With r²SCAN, we obtain for yttrium iridium phosphide (YIr2P2) (P3_121, No. 152) an E_form of -1.03 eV per atom. With PBEsol, for the best-conducting or the mean polarisation, we obtain for the Li-Mg-Ga compound LiMgGa (P-62m, No. 189) (wavelength: 350, thickness: 10) a lowest plasmon energy ħω_p (highest-conductivity or averaged polarization) of 12.15 eV. Calculations on TiOF2 (P4mm, No. 99) with rev-vdW-DF2 yield a total magnetic moment per atom of 0.00 Bohr magnetons per atom. Calculations on ZrSr2TeO6 (R-3, No. 148) with HSE yield a calculated E_g of 2.77 eV. Calculations on RaTeS3 (Pnma) (temperature: 300) with Boltzmann equation in PET-MAD, on a structure that the potential relaxed and DFT didn't yield a direction-averaged lattice thermal conductivity at 300 K from the phonon BTE with a machine-learning interatomic potential of 0.57 W/(m·K), a κ_ph at 300 K along the most thermally conductive direction, from the BTE using a machine learning potential (MLP) of 0.65 W/(m·K), a smallest principal value of the MLIP-based BTE lattice thermal conductivity tensor at 300 K of 0.49 W/(m·K), a κ_L anisotropy (max/min) at 300 K from the phonon BTE with an ML potential of 1.34, an isotopically pure mean κ_L at 300 K (MLIP, BTE) of 0.57 W/(m·K) and an average phonon linewidth as a percentage of frequency at 300 K from a BTE calculation with a machine learning potential (MLP) of 6.3 %. Calculations on cobalt chromium oxide (CoCrO4) (Cmcm, No. 63) with r²SCAN+U yield a current spin polarization along the optimal direction of 0.0 %, a max. AM spin splitting of 0.00 eV, an average altermagnetic spin splitting of 0.000 eV and an energy by which the lowest altermagnetic ordering is favored over its best non-AM competitor of -1.3 meV per magnetic atom. When NaAlF4 (Cmcm) is measured, the volume is 11.84 Å³/atom (diffraction). With r²SCAN, we obtain for sodium aluminum fluoride (NaAlF4) (C2/m, No. 12) a volume of 13.8 Å3/atom. Calculations on C in Al8Ga28N36 with VASP (PBE+U) yield a transition level referenced to the VBM of 1.021 eV, a hole capture barrier height of 0.231 eV, a log₁₀ of the hole capture constant c_p of -7.13 cm³/s and a peak temperature in deep level transient spectroscopy of 468 K.